DFT results

Calculations on Cu₂CdSiS₄ [I4̄2m] with HSE06 yield a theoretical direct band gap of 2.31 eV and a theoretical E_gap with SO coupling of 2.29 eV. When Cu2CdSiS4 (orthorhombic, Pmn21) is measured, the band gap is 2.45 eV.

With r2SCAN, we obtain for BaMg2Ge2 [P4/nmm] a g(EF) of 0.25 per eV per atom.

With r2SCAN, we obtain for Sr₂HfAlO₆ (strontium hafnium aluminum oxide) [Fm3̄m] a heat of formation of -3.2 eV atom⁻¹.

With HSE06, we obtain for Al₃GaSb₂Bi₂ [Fmm2] a volume of 31 Å3/atom.

Calculations on corundum V₂O₃ (+2% biaxial strain parallel to (112̄0)) with mBEEF yield a density of states N(E) averaged over approximately EF ± 0.2 eV of 0.489 states/eV per atom, a spin polarisation of the electronic states near the Fermi level of 100 % and a highest spin moment of any atom of 1.960 μ_B. In experiments on unstrained V2O3 (R-3c), the ordered moment is 1.2 μB (for V).

With HSE06, we obtain for BaSrSi₄ (barium strontium silicide) [C222₁] (remark: doubtful: it includes the strain energy of another functional's geometry) an excess enthalpy over a mechanical mixture of P4332 BaSi₂ and P4332 SrSi₂ of 2.355 meV per atom.

With r2SCAN, we obtain for Mg₂AsN₃(001) [Cmc2₁] (remark: may be polar) a specific surface energy of 1.8 J/m².

Calculations on Alᵢ in Mg₂Al₂S₅ (magnesium aluminum sulfide) [P3̄m1] with r2SCAN+rVV10 with HSE06 band edges (remark: further charges may be stable) yield a zero-phonon line for hole capture in charge state +2 of 1.57 eV, a Franck–Condon shift for hole capture at charge +2 of 1.25 eV, an average vibrational quantum for hole capture by a center of charge +2 of 39 meV, a lower-bound estimate of the Huang–Rhys parameter S for hole trapping in charge state +2 of 31.9 and a classical hole capture barrier from the configuration coordinate diagram (initial charge +2) of 0.02 eV.

With r2SCAN, we obtain for Sc₄AsO₂ [Cccm] an arsenic electric field gradient (Vzz) of 3.22 ×10²¹ V/m², an asymmetry parameter of the electric field gradient at As of 0.50, an absolute value of the nuclear quadrupole coupling constant of arsenic of 24.2 MHz, a highest zero-field quadrupole resonance frequency of the As nuclei of 12.6 MHz, an oxygen electric field gradient (Vzz) of 0.32 ×10²¹ V/m² and an asymmetry parameter of the electric field gradient at O of 0.74.

With r2SCAN, we obtain for CaMgSn5 [Cmmm] a hyperbolic spectral bandwidth Δ(ħω) of 0.00 eV and an average interband ε₂ between 800 and 2500 nm of 58.

With HSE06, we obtain for LuCuSn intermetallic [P6₃mc] a theoretical bandgap energy of 0.0 eV.

Calculations on PdCrO2 [R-3m] with r2SCAN yield a theoretical bandgap energy of 0.0 eV. Measurements on it find a band gap of 0 eV (a metal, no gap).

With LDA, we obtain for SiGeS₄ [P2₁] an average electron effective mass of 0.79 m_e.

With r2SCAN + SOC, we obtain for V₃WFe₂ intermetallic [P4/mmm] an orbital magnetic moment of iron with spins along c of 0.046 μ_B.

Calculations on Heusler Rh2CuSn [Fm-3m] with r2SCAN+rVV10 yield a mean E_vac for a set of vacancies of 1.28 eV.

With HSE06 + SOC, we obtain for CB electrons in YTaO₄ (yttrium tantalum oxide) [P2₁/c] a Seebeck coefficient α for a doping density of 1e+18/cm³ at room temperature of -684 μV K⁻¹, a Seebeck coefficient α for a doping density of 1e+19/cm³ at room temperature of -486 μV K⁻¹, a Seebeck coefficient α for a doping density of 1e+20/cm³ at room temperature of -291 μV K⁻¹ and a Seebeck coefficient α for a doping density of 1e+21/cm³ at room temperature of -113 μV K⁻¹.